Computed values

## monoclinic HfO6Si2 [C2/c, No. 15]
r²SCAN results
calculated band gap: 5.13 eV

## rhombohedral B3Ta [R-3m, No. 166]
TM results
calculated band gap: 0.00 eV

## ScAgO2 [P63/mmc], at 16 GPa
evGW0@r²SCAN results
calculated band gap: 3.96 eV
experiment: ScAgO2 (R-3m) at ambient pressure: optical gap = 3.8 eV (powder, diffuse reflectance)

## Ru2Pt3 [R-3m], +2.4% biaxial strain in the (0001) plane, other dimensions held
GGA-PBEsol results
calculated band gap: 0.00 eV

## rhombohedral GeP3Te3Y8 [R-3m, No. 166]
r²SCAN+rVV10 results
calculated band gap: 0.00 eV

## monoclinic Cs2Cr(SO4)2·6H2O [P2_1/c, No. 14]
HSE06 results
calculated band gap: 3.97 eV

## monoclinic CoN3Ti6 [P2_1/m, No. 11]
r²SCAN results
calculated band gap: 0.00 eV

## monoclinic Gd4La2O9 [C2/m, No. 12]
HSE06 results
calculated band gap: 5.43 eV

## orthorhombic strontium orthostannate [Cmce, No. 64]
HSE06 results
calculated band gap: 4.67 eV
experiment: optical gap = 4.6 eV (roughly, at an unstated temperature, by optical absorption)

## orthorhombic Al5InSb6 [C222, No. 21]
optPBE-vdW results
calculated band gap: 0.85 eV

## CsRbAgSb [Ama2]
TASK results
calculated band gap: 2.23 eV

## trigonal CoLaO6Se [P312, No. 149]
r²SCAN+U results
calculated band gap: 2.97 eV